Calculated properties

| crystal | symmetry | system | functional | remark | result | experiment |
|---|---|---|---|---|---|---|
| NaLi2H3 | Cmc21 | - | r2SCAN | - | net magnetic moment μ 0.00 Bohr magnetons per atom | - |
| NaNH2 | C2/c | - | r2SCAN | - | formation energy from the elements -0.40 eV/atom | NaNH2 (Fddd): formation enthalpy = -123.84 kJ/mol (298 K) |
| α-quartz SiO2 | P3221 | - | Vashishta (force field) | - | atomic volume 12.6 Å^3/atom | volume = 12.56 Å³/atom (diffraction) |
| lithium calcium magnesium arsenide Li5Ca4MgAs5 | R3m | - | at 0 K, r²SCAN+rVV10 | - | largest component of the clamped Pockels tensor 5.43 pm/V; constant-strain EO figure of merit n³r in the most favorable direction 135.7 pm/V; maximum clamped n³r/ε (ε along the applied field) 4.58 pm/V | - |
| Na3SF | Pm-3m | - | an optimally tuned hybrid | - | calculated bandgap 5.62 eV | - |
| copper manganese oxide Cu4Mn7O16 | Pm | - | r2SCAN | - | ρ_calc 5.33 g/cc; formation energy with respect to competing phases 18 meV atom⁻¹; atomisation energy per atom 4.76 eV/atom | - |
| Lu2AsBr2 | P-3m1 | - | rev-vdW-DF2 | - | net magnetic moment μ 0.00 Bohr magnetons per atom | - |
| LiEuAs | P63/mmc | - | r²SCAN+rVV10 | - | ρ_calc 5.93 g/cc; formation energy with respect to competing phases 8 meV atom⁻¹; atomisation energy per atom 3.57 eV/atom; electronic density of states at the Fermi level N(EF) 0.19 per eV per atom | - |
| tantalum ruthenium boride TaRu2B | Fm-3m | - | r2SCAN | - | ρ_calc 12.59 g/cc; atomisation energy per atom 6.77 eV/atom; electronic density of states at the Fermi level N(EF) 0.03 per eV per atom | - |
| platinum sulfide PtS | P42/mmc | - | GW (G0W0@PBEsol) | - | calculated bandgap 1.20 eV | optical gap = 0.8 eV (tetragonal, B17, polycrystal) |
| lithium nickel oxide LiNi3O4 | C2/m | - | r²SCAN+U | - | ρ_calc 5.81 g/cc; formation energy with respect to competing phases 7 meV atom⁻¹ | - |
| Na3Ti2Si2O8(PO4) | Cc | - | r2SCAN | - | atomic volume 12.1 Å^3/atom | - |
| lithium gadolinium chloride LiGdCl4 | I41/a | - | HSE06 | - | calculated bandgap 5.80 eV | - |
| ordered Mg0.75Zn0.25O | Pm-3m | -3% biaxial strain in the (001) plane | r2SCAN | doubtful | reciprocal of the direction-averaged inverse hole effective mass 0.846 m₀ | - |
| YLiAsH | P-6m2 | - | r2SCAN | - | atomic volume 14.5 Å^3/atom | - |
| V3AsN | Cmcm | - | r2SCAN | - | largest atomic magnetic moment 0.93 μ_B; net magnetization 0.00 T; absolute DOS spin polarization at EF 0.0 %; energy of the lowest non-ferromagnetic order relative to the ferromagnetic state -15 meV per magnetic atom | - |